Simulation summary

Task: estimate the CHGNet 0.3.0+D3(BJ) (machine-learned potential) result for Ca2NiO6Pt (space group P-3m1) (remark: doubtful: the cell is unstable against strain in DFT).
Answer: elastic constant C11 160.1 GPa, elastic constant C12 84.17 GPa, elastic constant C13 45.78 GPa, elastic constant C33 199.6 GPa and elastic constant C44 -27.93 GPa

Q: What does revPBE give for β-GaS (space group P63/mmc) (remark: it relaxed far from the starting structure; from a calculation that gave no moduli)?
A: The elastic constant C11 is 75.5 GPa, the elastic constant C12 is 16.8 GPa, the elastic constant C13 is 0.1 GPa, the elastic constant C33 is 0.4 GPa, the elastic constant C44 is 0.1 GPa and the elastic constant C66 is 29.4 GPa.
When it is measured, the C11 is 155 GPa (β, neutron scattering), the C12 is 33 GPa, the C13 is 15 GPa (β, single crystal, Brillouin scattering), the C33 is 36.4 GPa (β, neutron scattering), the C44 is 8 GPa and the C66 is 44.3 GPa (Brillouin scattering by Polian et al.).

Task: estimate the SevenNet-0 (machine-learned potential) result for CuPdZn2 (space group Fm-3m).
Answer: elastic constant C11 115.9 GPa, elastic constant C12 125.9 GPa and elastic constant C44 32.68 GPa

Q: What does RPBE give for orthorhombic Bi2S3 (remark: it relaxed far from the starting structure; from a calculation that gave no moduli)?
A: The elastic constant C11 is 2.3 GPa, the elastic constant C12 is 1.2 GPa, the elastic constant C13 is 4.1 GPa, the elastic constant C33 is 18.8 GPa, the elastic constant C44 is 16.8 GPa and the elastic constant C66 is -1.1 GPa.

Task: estimate the EAM (force field) result for AlAu (space group P213) (remark: doubtful: the cell is unstable against strain in DFT).
Answer: elastic constant C11 25.43 GPa, elastic constant C12 119.0 GPa and elastic constant C44 3.43 GPa

Q: What does PET-OMat-S (machine-learned potential) give for Al2PdZr2 (space group P4/mbm) (remark: doubtful: the cell is unstable against strain in DFT)?
A: The elastic constant C11 is 120.8 GPa, the elastic constant C12 is 144.8 GPa, the elastic constant C13 is 79.28 GPa, the elastic constant C33 is 161.2 GPa and the elastic constant C44 is 92.05 GPa.

Q: What does DFT (PBEsol) give for GaPdRuZr (space group F-43m) (remark: doubtful: the cell is unstable against strain in DFT)?
A: The elastic constant C11 is 164.1 GPa, the elastic constant C12 is 200.9 GPa and the elastic constant C44 is 68.49 GPa.

Task: estimate the MACE-MPA-0 (machine-learned potential) result for Ag2O6TeZr (space group R3) (remark: doubtful: the cell is unstable against strain in DFT).
Answer: elastic constant C11 143.4 GPa, elastic constant C12 91.47 GPa, elastic constant C13 40.26 GPa, elastic constant C33 71.95 GPa and elastic constant C44 -10.26 GPa